Q: What cell volume has been measured for K3Na3Nb8P5O35 (R32, hexagonal axes, 162 atoms per cell, diffraction)?
A: 2100 Å³, or 12.97 Å³ per atom.

Q: What cell volume has been measured for HgZr3 (cubic, Pm-3n, Z = 2, X-ray diffraction)?
A: 171.7 Å³, or 21.46 Å³ per atom.

Q: What cell volume has been measured for Cu2CoSnS4 (I-42m, 16 atoms per cell, X-ray powder diffraction)?
A: 314.1 Å³, or 19.63 Å³ per atom.

Q: What cell volume has been measured for GdB2Rh3 (P6/mmm, 6 atoms per cell, diffraction)?
A: 78.68 Å³, or 13.11 Å³ per atom.

Q: What cell volume has been measured for BaS (Fm-3m, Z = 4, experiment)?
A: 260.8 Å³, or 32.60 Å³ per atom.

Task: give the experimental result for CeSiO4 (I41/amd, 24 atoms per cell, diffraction).
Answer: cell volume 299.8 Å³, or 12.49 Å³ per atom

Task: give the experimental result for YbPd2Si (Pnma, Z = 4, 298 K, X-ray diffraction).
Answer: cell volume 270.8 Å³, or 16.92 Å³ per atom

Task: give the experimental result for EuAl4 (I4/mmm, Z = 2, single crystal, single-crystal X-ray diffraction).
Answer: cell volume 216.2 Å³, or 21.62 Å³ per atom

Task: give the experimental result for NaCdAsO4 (Pnma, Z = 4, 293 K, diffraction).
Answer: cell volume 382.5 Å³, or 13.66 Å³ per atom

Q: What cell volume has been measured for KZrS2 (Ia (α-NaFeO2 type), R-3m, hexagonal axes, 12 atoms per cell, X-ray powder diffraction)?
A: 265.8 Å³, or 22.15 Å³ per atom.

Q: What cell volume has been measured for Sm2Hf2O7 (Fd-3m, Z = 8, polycrystal, 295 K, synchrotron X-ray diffraction)?
A: 1186 Å³, or 13.47 Å³ per atom.

Task: give the experimental result for NaCu3F7 (C2/c, 44 atoms per cell, diffraction).
Answer: cell volume 530.7 Å³, or 12.06 Å³ per atom

Q: What cell volume has been measured for ThMn2Si2 (ThCu2Si2 type, I4/mmm, Z = 2, 293 K)?
A: 169.3 Å³, or 16.93 Å³ per atom.

Task: give the experimental result for Sr3Fe2Cl2O5 (I4/mmm, Z = 2, diffraction).
Answer: cell volume 369.6 Å³, or 15.40 Å³ per atom

Q: What cell volume has been measured for AlHO2 (Pnma, Z = 4, diffraction)?
A: 118 Å³, or 7.37 Å³ per atom.

Task: give the experimental result for BiCl3 (Pna21, 16 atoms per cell, diffraction).
Answer: cell volume 441.2 Å³, or 27.58 Å³ per atom

Q: What cell volume has been measured for Cs2MgH4 (I4/mmm, 14 atoms per cell, X-ray and neutron powder diffraction at ambient conditions)?
A: 276.3 Å³, or 19.73 Å³ per atom.

Q: What cell volume has been measured for ICl3 (P-1, Z = 2, diffraction)?
A: 243.7 Å³, or 30.47 Å³ per atom.

Task: give the experimental result for TlFeS2 (C2/m, 16 atoms per cell, diffraction).
Answer: cell volume 379 Å³, or 23.69 Å³ per atom

Task: give the experimental result for C (graphite, P63/mmc, 4 atoms per cell, 300 K, pyrolytic graphite).
Answer: cell volume 35.18 Å³, or 8.80 Å³ per atom

Task: give the experimental result for NiH8C2S2N6 (P21/c, 38 atoms per cell, 293 K, diffraction).
Answer: cell volume 393.2 Å³, or 10.35 Å³ per atom

Task: give the experimental result for RhSn (cubic chiral B20 (FeSi type), P213, Z = 4, single crystal, 300 K, single-crystal X-ray diffraction).
Answer: cell volume 135.1 Å³, or 16.89 Å³ per atom

Q: What cell volume has been measured for TiC (Fm-3m, 8 atoms per cell, diffraction)?
A: 97.34 Å³, or 12.17 Å³ per atom.

Task: give the experimental result for RbBr (Fm-3m, 8 atoms per cell, 298 K).
Answer: cell volume 327.1 Å³, or 40.89 Å³ per atom